Simulation summary

ZnCr2O4 in Fd-3m | r2SCAN+U, quasi-harmonic to first order, at constant pressure | r2SCAN+U isobaric heat capacity at 300 K 127.4 J/(mol K); vs measured: heat capacity 143.36 J/(mol K) (298 K)
rhombohedral YNaO$_2$ in R$\bar{3}$m | DFT-PBEsol | lowest ω$_{opt}$(Γ) (< 0 if imaginary) 132.7 cm^-1 | coefficient of linear expansion at 300 K averaged over the three principal axes 14.58 ×10⁻⁶ K⁻¹ | linear thermal expansivity normal to the c-axis at 300 K 10.15 ×10⁻⁶ K⁻¹ | c-axis coefficient of thermal expansion (CTE) at 300 K 23.43 ×10⁻⁶ K⁻¹ | Gruneisen gamma at 300 K 1.418 | heat capacity C$_p$ at 300 K 86.16 J/(mol K)
tetragonal LiSiBO$_4$ in I$\bar{4}$ | PET-MAD, quasi-harmonic to first order, at constant pressure, on a structure that the potential relaxed and DFT didn't | constant-pressure heat capacity at 300 K from a machine-learning potential 102.9 J/(mol K)
orthorhombic Ga$_2$ZnGeN$_4$ in Pmn2$_1$, element: Ge | r2SCAN+rVV10, harmonic, at constant volume | harmonic phonon specific heat C$_{ph}$ at 298 K using the r2SCAN functional 139.2 J/(mol K)
wurtzite BeS in P63mc | DFT-PBE | lowest ω$_{opt}$(Γ) (< 0 if imaginary) 161.4 cm^-1 | coefficient of linear expansion at 300 K averaged over the three principal axes 6.397 ×10⁻⁶ K⁻¹ | linear thermal expansivity normal to the c-axis at 300 K 6.578 ×10⁻⁶ K⁻¹ | c-axis coefficient of thermal expansion (CTE) at 300 K 6.035 ×10⁻⁶ K⁻¹ | Gruneisen gamma at 300 K 0.856 | heat capacity C$_p$ at 300 K 36.68 J/(mol K); vs measured: BeS (F-43m): heat capacity 34 J/(mol K) (298 K)
KMgSb in P4/nmm | PET-OMAD-S (machine-learned potential) | coefficient of linear expansion at 300 K averaged over the three principal axes 26.08 ×10⁻⁶ K⁻¹ | Gruneisen gamma at 300 K 1.396 | heat capacity C$_p$ at 300 K 74.25 J/(mol K) | entropy at 298.15 K 119.49 J/(mol K)
hcp Ru in P63/mmc | DFT (LDA) | lowest ω$_{opt}$(Γ) (< 0 if imaginary) 198.9 cm^-1 | coefficient of linear expansion at 300 K averaged over the three principal axes 5.533 ×10⁻⁶ K⁻¹ | linear thermal expansivity normal to the c-axis at 300 K 4.999 ×10⁻⁶ K⁻¹ | c-axis coefficient of thermal expansion (CTE) at 300 K 6.601 ×10⁻⁶ K⁻¹ | Gruneisen gamma at 300 K 2.073 | heat capacity C$_p$ at 300 K 23.71 J/(mol K); vs measured: linear thermal expansion coefficient 6.4 10⁻⁶/K (polycrystal, 298 K, CRC Handbook value), linear thermal expansion coefficient 6.7 10⁻⁶/K (hcp, in the basal plane, 300 K), linear thermal expansion coefficient 8.8 10⁻⁶/K (hexagonal, along c, 323 K), heat capacity 24.1 J/(mol K) (293 K)
orthorhombic RuPa in Cmcm | PBEsol, quasi-harmonic to first order, at constant pressure | isobaric heat capacity C$_p$ at 300 K (PBEsol) 50.6 J/(mol K)